Computed values

Crystal, Space group, Theory, Remark, Result, experiment
ZrCuNaS3, "Cmcm, No. 63", r2SCAN + spin-orbit coupling, "The undoped crystal's own electrons and holes change the coefficient by 10 μV/K or more up to 10¹⁸ per cm³ at 600 K and up to 10¹⁹ at 900 K, and the second set's often at heavier doping and lower temperature too. Those values hang on the gap, and on giving electrons and holes the same relaxation time. r2SCAN usually makes a gap too narrow. HSE06 gives these bands a gap of 1.40 eV", Seebeck coefficient at zero doping and T = 600 K 30 μV K⁻¹, -
RuMo2Nb3, "Cmmm, No. 65", r2SCAN meta-GGA, -, DOS(E_F) 0.57 per eV per atom, -
C11H11NO6, "P-1, No. 2", r2SCAN+rVV10, -, computed band-gap energy 2.99 eV, -
Fe8MnLa3, "R3m, No. 160", r2SCAN meta-GGA, -, Fe–Fe nearest-neighbor distance 2.54 Å; nearest-neighbour bond length d(La–Fe) 2.88 Å; nearest-neighbour bond length d(Mn–Fe) 2.91 Å, -
Fe2TlCl8, "C2/m, No. 12", r2SCAN+U+rVV10, -, centre of gravity of the occupied Cl 3p states with respect to the top of the valence band -2.46 eV, -
double perovskite IrMgGd2O6, -, r2SCAN meta-GGA, "Some of its fitted couplings may be false, so none of these values can be relied on", Weiss constant θ -9.1 K, -
MgCO3, "P321, No. 150", GGA-PBEsol, without LO-TO splitting, ω_max(Γ) 1457 cm^-1, "MgCO3 (R-3c): highest zone-centre phonon 1446 cm⁻¹ (single crystal, Raman)"
Ba3Li4P4, "Immm, No. 71", r2SCAN meta-GGA, -, hull distance 0.0 meV per atom; energy of cohesion 3.42 eV per atom; calculated density 3.76 g/cc, -